We ran HSE06 hybrid DFT on VWRhPd in Pmmm and found that its volume is 14.0 Å³/atom.
We ran HSE12s on the (010) surface of Mg2BN2Br in C2/c (9.9 Å film) and found that its surface electron affinity is 2.54 eV.
We ran r2SCAN meta-GGA on MgNi2Sn4 in R-3m and found that its unscreened plasma energy of free electrons is 5.26 eV, its least unscreened plasma energy over polarisations is 3.96 eV, its lowest plasmon is 14.42 eV, its sunlight absorbed by an opaque piece is 38 %, its daylight through a 10 nm film is 19 % and its width of hyperbolic range is 0.00 eV.
We ran r2SCAN shifted to the HSE06 gap on CuAu-ordered copper indium sulfide and found that its refractive index at 589 nm (across c) is 2.74 and its refractive index at 589 nm (along c) is 2.88. In the lab, CuInS2 (I-42d) shows a refractive index of 2.7907 (at 900 nm, in the basal plane) and a refractive index of 2.5225 (at 10000 nm, along c).
We ran HSE06 hybrid DFT on CaCrP2O7 in P-1 (remark: the magnetic order is undecided) and found that its magnetic moment is 0.00 μB/atom.
When HfSi3C4 in P-4m2 is calculated with PET-MAD-S 1.6 (machine-learned potential) (remark: without LO-TO splitting), the highest zone-center phonon is 883 cm-1.
When FeVF6 in R-3 is calculated with r2SCAN+U, the mean on site force constant (Fe) is 304 N/m, the mean on site force constant (V) is 389 N/m and the mean on site force constant (F) is 125 N/m.
We ran r2SCAN meta-GGA on Li2SiSe3 in Cmc2_1 and found that its volume is 23.1 Å³/atom.
We ran diffusion Monte Carlo on cohesion (with LDA's fixed nodes) on Li4SeO5 in I4/m and found that its cohesive energy by diffusion Monte Carlo is 3.94 eV per atom.
When FeB-type HfSi in Pnma is calculated with HSE06 + SOC, the undoped Seebeck coefficient (300 K) is -21 μV/K, the undoped Seebeck coefficient (600 K) is -30 μV/K and the undoped Seebeck coefficient (900 K) is -32 μV/K.
We ran r2SCAN+rVV10 with dielectric-dependent hybrid r2SCAN band edges on F-43m BeSe(110)/F-43m CuCl(110) (remark: not checked against measurements) and found that its valence offset (film less substrate) is -0.13 eV and its conduction offset (film less substrate) is 0.73 eV.
When the Y3SnC(111) surface in Pm-3m (outermost layer Y3Sn, subsurface C) is calculated with r2SCAN meta-GGA, the work function is 3.57 eV.
We ran DFT (PBEsol) on ScNi4Sb in F-43m and found that its lowest optical phonon at the zone centre (negative if imaginary) is -42.63 cm⁻¹.
When the (211) surface of ScNi3B in Pm-3m (no spin) is calculated with r2SCAN meta-GGA, the surface energy is 2.05 J/m2.
We ran r2SCAN meta-GGA on Li7NbO6 in P1 and found that its shear modulus is 63 GPa and its Young's modulus is 156 GPa.
When Ga4AlSb5 in Imm2 is calculated with r2SCAN+D3(BJ), the volume is 28.5 Å³/atom.
When CaInSiH in P3m1 is calculated with HISS, the lowest optical phonon at the zone centre (negative if imaginary) is 122.5 cm⁻¹.
We ran r2SCAN with HSE06 band edges on interstitial sulfur in Zn3SeS2 in Cc and found that its transition level above valence band (+1/0) is 0.64 eV, its transition level below conduction band (+1/0) is 2.34 eV, its transition level above valence band (0/-2) is 2.90 eV and its transition level below conduction band (0/-2) is 0.09 eV.
When YMg2Ag2 in P-3m1 is calculated with r2SCAN meta-GGA, the electrons per atom (filled shells, Y 4d) is 2.5, the band centre from the Fermi level (filled shells, Y 4d) is -1.80 eV, the electrons per atom (filled shells, Ag 4d) is 9.8 and the band centre from the Fermi level (filled shells, Ag 4d) is -5.35 eV.
We ran r2SCAN meta-GGA on Pd3Pt2Cu4 in C2/m and found that its formation energy is -0.12 eV/atom.
We ran r2SCAN with HSE06 band edges on cerium incorporated on the zinc sublattice in ilmenite-type zinc metatitanate and found that its emission width at 300 K (hole capture at charge +1) is 0.56 eV.
We ran r2SCAN + SOC on electron carriers in Pd(AsF6)2 in P-1 (remark: The undoped crystal's own electrons and holes change the coefficient by 10 μV/K or more up to 10¹⁸ per cm³ at 600 K and up to 10¹⁹ at 900 K, and the second set's often at heavier doping and lower temperature too. Those values hang on the gap, and on giving electrons and holes the same relaxation time. r2SCAN usually makes a gap too narrow. HSE06 gives these bands a gap of 2.97 eV; The electrons are so heavy that they may hop rather than move in bands, which the calculation assumes) and found that its Seebeck coefficient at 900 K (doping 1e+18 per cm³) is -510 μV/K, its Seebeck coefficient at 900 K (doping 1e+19 per cm³) is -529 μV/K, its Seebeck coefficient at 900 K (doping 1e+20 per cm³) is -401 μV/K and its Seebeck coefficient at 900 K (doping 1e+21 per cm³) is -197 μV/K.
When BaZn(CO3)F2 in P63/m is calculated with r2SCAN meta-GGA, the volume is 12.5 Å³/atom. In the lab, it shows a volume of 12.56 Å³/atom (diffraction).
We ran DFT (PBEsol) on Co4Si in I4/m (uniaxially strained by -1.5% along [001], zero transverse strain) and found that its density of states within about 0.2 eV of the Fermi level is 1.324 states/eV per atom, its spin polarisation near the Fermi level is -38.97 %, its largest spin moment on one atom is 1.037 μB, its energy relative to the unstrained cell is 2.376 meV/atom and its uniaxial stress, positive in tension is -5.078 GPa.
We ran r2SCAN+U+rVV10 on MnRuO3(SO4) in P-1 and found that its formation energy is -1.45 eV/atom.
We ran r2SCAN meta-GGA on the Y2HfIr3(110) surface in P4/mmm (outermost layer Y2HfIr3, subsurface Y2HfIr3) and found that its outer atoms move out from slab middle (Ir) is -0.18 Å, its outer atoms move out from slab middle (Y) is 0.27 Å and its outer atoms move out from slab middle (Hf) is -0.06 Å.
When WRh2Ir in Amm2 is calculated with r2SCAN meta-GGA, the interband ε2 (0.5 eV) is 61, the interband ε2 (0.75 eV) is 46, the interband ε2 (1 eV) is 35, the interband ε2 (1.25 eV) is 32, the interband ε2 (1.5 eV) is 34 and the interband ε2 (2 eV) is 42.
We ran r2SCAN+rVV10 on RbSnS4 in P2_1/c and found that its mean Bader basin volume (Rb) is 28.8 Å³, its mean Bader basin volume (Sn) is 16.0 Å³ and its mean Bader basin volume (S) is 29.9 Å³.
When Fe3OF5 in C2/m (at 300 kelvin) is calculated with r2SCAN+U, the lattice thermal conductivity (a) is 6.8 W/(m K), the lattice thermal conductivity (b) is 6.0 W/(m K) and the lattice thermal conductivity (c) is 6.4 W/(m K).
When the Ti2Ni3Sb3(010) surface in Imm2 (without spin polarization) is calculated with r2SCAN meta-GGA, the surface energy is 1.27 J/m2.
We ran r2SCAN meta-GGA on BaGaGeH in P3m1 and found that its vibrational free energy (50 K) is 64 meV/atom, its vibrational free energy (100 K) is 60 meV/atom, its vibrational free energy (200 K) is 41 meV/atom, its vibrational free energy (298 K) is 14 meV/atom, its vibrational free energy (600 K) is -105 meV/atom and its vibrational free energy (1000 K) is -318 meV/atom.
We ran HSE06 hybrid DFT on O 1s core-level photoemission in La4Ti3O12 in R-3 and found that its binding energy from the valence band top is 526.11 eV.